First-principles data

optB88-vdW gives Sb substituting for Bi (site 1 of 2) in NaScBi2O6 in R3 (1 in 8) (remark: doubtful: it includes the strain energy of another functional's geometry) a ΔE_sub of -2.12 eV.

r2SCAN+rVV10 predicts that Ru(0001) on Zr-ended CaZrO3(010) (orthorhombic perovskite structure) (remark: this method failed a lab check: a work of adhesion's change between two substrates) has an ideal work of separation of 1.67 J/m^2, a work of adhesion (capped at twice the metal surface energy) of 1.67 J/m^2 and a contact angle θ of 119 degrees.

DFT-r2SCAN predicts that Sr₂Cu₂Zn₃ in C2/m, #12 has an ε′(633 nm) of -8.5 and an optical dielectric constant (imaginary part, 633 nm) of 9.8.

DFT-r2SCAN gives Sc₅Co₂AuIn₂ in P4/mbm, #127 a max. atomic-sphere spin moment m_s of 0.72 Bohr magnetons and a stabilization energy of the best altermagnetic state over the best competing magnetic state of -4.0 meV per magnetic atom.

DFT-r2SCAN predicts that Y₂Zn₂Al₃ in Cmcm, #63 has a (ρλ)_max (worst transport axis) of 42.9 ×10⁻¹⁶ Ω m².

Boltzmann equation in r2SCAN+rVV10 predicts that InGeSe3 in P-31m has a fraction of the phonon thermal conductivity carried by interband tunneling at 300 K (r2SCAN BTE) of 3.65 %, a κ_ph anisotropy ratio (max/min, 300 K, r2SCAN-BTE) of 3.55, a lowest directional κ_L at 300 K (r2SCAN, phonon BTE) of 1.29 W/(m·K), a mean relative spectral width of the phonon modes at 300 K from Boltzmann transport theory at the r²SCAN level of 1.89 % and a direction-averaged lattice thermal conductivity κ_L at 300 K from dispersion-corrected r2SCAN of 3.47 W/(m·K).

r2SCAN with HSE06 band edges predicts that a H interstitial defect in pyrite-type GeN₂ has a trap level E_t − E_v (-/+) of 1.44 eV and a trap depth E_c − E_t (-/+) of 2.42 eV.

DFT-r2SCAN predicts that Na₂Ho₂B₂TeO₁₀ in P2₁/c, #14 has a Fröhlich polaron constant α of conduction electrons of 2.71, a conduction-band polaron binding energy of 172 meV, an electron-polaron mass m_pol of 1.2 m0, a hole polaron coupling constant (Froehlich alpha) of 12.4 and an average longitudinal optical (LO) phonon energy of 61 meV.

WC predicts that Ca3PClBr2 in P4/mmm has a cell volume per atom of 27.2 Å³ per atom.

MACE-MPA-0 (machine-learned potential) gives Na₂TaBiO₆ in R3, #146 (+0.8% (101̄0) biaxial strain) a cell volume per atom of 13.2 Å³ per atom.

DFT-r2SCAN gives In₅GaSb₅As in P3m1, #156 (+1.5% (0001) biaxial strain) (remark: doubtful: the gap is so narrow that the bands may be crossed or inverted) a calculated minimum direct band gap of 0.064 eV.

WC predicts that Mg₂Cu₄SiGeS₆Se₂ in Cm, #8 (at a pressure of 20 GPa) has a hole effective mass (harmonic mean over directions) of 0.526 m0.

When ZnAs (Pbca) is measured, the thermal conductivity is 2 W/(m K) (295 K, total conductivity measured at 2-400 K). Boltzmann equation in PBEsol gives CdSb-type ZnAs (temperature: 300) a directionally averaged lattice thermal conductivity κ_l at 300 K from the phonon BTE with PBEsol force constants of 2.86 W/(m·K), a smallest principal value of the PBEsol BTE lattice thermal conductivity tensor at 300 K of 2.45 W/(m·K), a ratio of κ_ph in the most conductive direction to that in the least conductive (300 K, Boltzmann equation, PBEsol) of 1.30, a phonon ⟨Γ/ω⟩ at 300 K (PBEsol, BTE) of 4.06 % and a relative contribution of phonon coherences to the lattice thermal conductivity at 300 K (BTE, PBEsol) of 7.34 %.

r2SCAN+rVV10 predicts that amorphous Si31As19Se37Te13 (remark: a learned potential made the glass) has a specific heat capacity in the harmonic approximation at 100 K of 0.210 J g⁻¹ K⁻¹, a specific heat capacity in the harmonic approximation at 150 K of 0.261 J g⁻¹ K⁻¹, a specific heat capacity in the harmonic approximation at 200 K of 0.294 J g⁻¹ K⁻¹, a specific heat capacity in the harmonic approximation at 250 K of 0.314 J g⁻¹ K⁻¹, a specific heat capacity in the harmonic approximation at 300 K of 0.326 J g⁻¹ K⁻¹ and a specific heat capacity in the harmonic approximation at 400 K of 0.341 J g⁻¹ K⁻¹.

r2SCAN+rVV10 gives Rb₂AsCl₅ in I4mm, #107 a net magnetization of 0.00 Bohr magnetons per atom.

DFT-r2SCAN predicts that Zr₅Mn₄Al in Pmmm, #47 has a nearest-neighbour Zr–Mn distance of 2.94 Å and a nearest-neighbour Zr–Al distance of 2.97 Å.